With PBEsol+DMFT, we obtain for LaCoAs [I41md] a calculated E_g of 0.0 eV. With HSE06 hybrid DFT, we obtain for Cu3(P2O7)2 [P21/c] a calculated E_g of 0.3 eV. Calculations on C1 V2 Zr1 [Cmcm, orthorhombic] ((010) biaxial strain, ε = -1.2%) with DFT (PBEsol) yield a calculated E_g of 0.0 eV. Calculations on Al13 Bi3 Sb10 Sr1 Te1 [P3m1, trigonal] with r2SCANh yield a calculated E_g of 1.4 eV. With vdW-DF-cx, we obtain for α-CaB4O7 a calculated E_g of 5.9 eV. With HSE06 hybrid DFT, we obtain for Al2 Be1 Po4 [I-4, tetragonal] a calculated E_g of 1.6 eV. With HSE06 hybrid DFT, we obtain for Ba2 Eu1 O4 [I4/mmm, tetragonal] a calculated E_g of 0.0 eV. Calculations on Fe1 K1 O3 Yb1 [Cmcm, orthorhombic] with HSE06 hybrid DFT yield a calculated E_g of 2.4 eV. Calculations on Ga1 Li3 P2 [Ibam, orthorhombic] with HSE06 hybrid DFT yield a calculated E_g of 1.0 eV. As measured, Ga1 Li3 P2 (Cmce) has a band gap of 2.18 eV (powder, UV-Vis reflectance). With r2SCAN meta-GGA, we obtain for As2 Mn1 [Pnnm, orthorhombic] a calculated E_g of 0.0 eV. Calculations on Ga2 La1 Zn1 [R-3m, rhombohedral] with HSE12s yield a calculated E_g of 0.0 eV. With HSE06 hybrid DFT, we obtain for C10H14N2NiO6 [P21, monoclinic] a calculated E_g of 4.2 eV. Calculations on C8H2F4Se4 [C2/m, monoclinic] (external pressure of 4.5 GPa) with HSE06+D3 yield a calculated E_g of 2.2 eV. With r2SCAN meta-GGA, we obtain for Au4 Nb1 [I4/m, tetragonal] a calculated E_g of 0.0 eV. Calculations on Bi1 I6 K1 Mg1 [P312, trigonal] with r2SCAN+rVV10 yield a calculated E_g of 3.1 eV. Calculations on Ge3 Mn2 O8 [C2/m, monoclinic] with r2SCAN+U yield a calculated E_g of 2.3 eV.